DFT results

With r2SCAN+rVV10, we obtain for orthorhombic Cr1 In1 Se3 (space group Pnma) a calculated band gap of 1.31 eV.

Calculations on tetragonal Ag2 F2 S1 Sr2 Te1 (space group P4mm) with hybrid DFT (HSE06) yield a calculated band gap of 1.90 eV.

With hybrid DFT (HSE06), we obtain for tetragonal Cr1 N1 Ti1 (space group P4/nmm) a calculated band gap of 0.00 eV.

With hybrid DFT (HSE06), we obtain for tetragonal Cu1 Ga1 S4 Zn2 (space group I-4) a calculated band gap of 2.57 eV.

Calculations on monoclinic Ba3 Te8 Y4 (space group C2/m) with hybrid DFT (HSE06) yield a calculated band gap of 0.00 eV.

With DD-r2SCANH, we obtain for triclinic F10 Hg1 In2 Zn1 (space group P-1) a calculated band gap of 7.01 eV.

Calculations on hexagonal yttrium monoaluminate (space group P6_3/mmc) (geometry: r2SCAN) with TASK yield a calculated band gap of 5.85 eV.

With DFT (r2SCAN), we obtain for wolframite-type scandium orthotantalate (+2.4% [010] uniaxial strain, lateral dimensions fixed) a calculated band gap of 4.55 eV.

Calculations on rhombohedral Au2 Ba1 Ni1 (space group R-3m) with r2SCAN+rVV10+SOC yield a calculated band gap of 0.00 eV.

Calculations on an orthorhombic Sc1 Ti3(001) slab (space group Pmmn) (d_slab = 20.9 Å) with DFT (LDA) yield a calculated band gap of 0.00 eV.

With DFT (r2SCAN), we obtain for ScVO4 (space group Cmcm) a calculated band gap of 3.44 eV. When ScVO4 (I41/amd) is measured, the optical gap is 3.49 eV (77 K, lowest band of the luminescence excitation spectrum).

With r2SCAN+SOC, we obtain for Y3Mg4Al2 (space group C2/m) (on the lattice of Y3In4Al2) a calculated band gap of 0.00 eV.

Calculations on orthorhombic Ge3 Sn1 Te4 (space group Pmmm) (pressure: 2 GPa) with B3LYP yield a calculated band gap of 0.55 eV.

With hybrid DFT (HSE06), we obtain for tetragonal O4 Pb1 Sn1 (space group I-4) a calculated band gap of 2.63 eV.

Calculations on monoclinic BaWO4 (barium tungsten oxide) (space group P2_1/m) with DFT (r2SCAN) yield a calculated band gap of 2.91 eV.

With DFT-PBEsol, we obtain for monoclinic Hf1 Pt10 Ta1 (space group C2/m) a calculated band gap of 0.00 eV.

Calculations on hexagonal Ag3 Ba2 Ga6 Hg1 (space group P-6m2) with DFT-PBEsol yield a calculated band gap of 0.00 eV.

With r2SCAN-L, we obtain for CeIrAl4Ga2 (space group P4/mmm) (at 1.5 GPa) a calculated band gap of 0.00 eV.

With AM05, we obtain for MnFePd4Al8 (space group P2/m) a calculated band gap of 0.00 eV.

With hybrid DFT (HSE06), we obtain for tetragonal Ag1 Au1 Cu2 Sn8 (space group I4/mmm) a calculated band gap of 0.00 eV.

With hybrid DFT (HSE06), we obtain for CrV3O8 (space group Cm) a calculated band gap of 0.70 eV.

Calculations on orthorhombic Fr1 H2 Pd1 (space group Cmcm) with hybrid DFT (HSE06) yield a calculated band gap of 0.00 eV.

With r2SCAN-L, we obtain for L12 FePd3 (space group Pm-3m) (at 5 GPa) a calculated band gap of 0.00 eV. When FePd3 (Pm-3m) at ambient pressure is measured, the band gap is 0 eV (a metal, no gap).

Calculations on tetragonal Ir4 La2 Si3 V1 (space group P-4m2) with DFT (r2SCAN) yield a calculated band gap of 0.00 eV.

With hybrid DFT (HSE06), we obtain for K2GeAs2 (space group Ibam) a calculated band gap of 1.58 eV.

With hybrid DFT (HSE06), we obtain for BaAc2NpN5 (space group Immm) a calculated band gap of 1.39 eV.

Calculations on monoclinic Ga2 In1 P3 (space group C2/m) with hybrid DFT (HSE06) yield a calculated band gap of 1.20 eV.

Calculations on ilmenite-type LiAsO3 (space group R-3) with hybrid DFT (HSE06) yield a calculated band gap of 5.85 eV.

Calculations on tetragonal Ba8 Br1 P5 (space group I-4) with hybrid DFT (HSE06) yield a calculated band gap of 1.76 eV.

With DFT-PBEsol, we obtain for cubic Au1 Mg1 Pd1 Y1 (space group F-43m) a calculated band gap of 0.00 eV.

Calculations on tetragonal H5 Na3 Pd1 (space group P4/mbm) with hybrid DFT (HSE06) yield a calculated band gap of 3.40 eV.

With r2SCAN+rVV10, we obtain for triclinic As1 Sc3 Se6 (space group P1) a calculated band gap of 1.22 eV.